DFT results

r2SCAN+rVV10 run on K3Cu3Nb2Se8 in C2/c finished: calculated band gap = 1.77 eV
optB88-vdW run on cubic perovskite KNbO3 finished: formation energy from the elements = -2.82 eV per atom [observed: KNbO3 (orthorhombic perovskite, Amm2): formation enthalpy -1336 kJ/mol (powder, 298 K, oxide melt solution calorimetry with thermochemical cycle)]
DD-RSH-CAM run on Mg4TeSe2S in P-4m2, no. 115, V_Se finished: trap level Et − Ev (2+/0) = 1.85 eV, trap depth Ec − Et (2+/0) = 1.79 eV, trap level Et − Ev (0/−) = 3.45 eV, trap depth Ec − Et (0/−) = 0.19 eV
DFT (r2SCAN) run on K3NaCr2O8 in P-3m1 finished: me* in the ab plane = 7.1 m0, electron effective mass me* along the c direction = 12 m0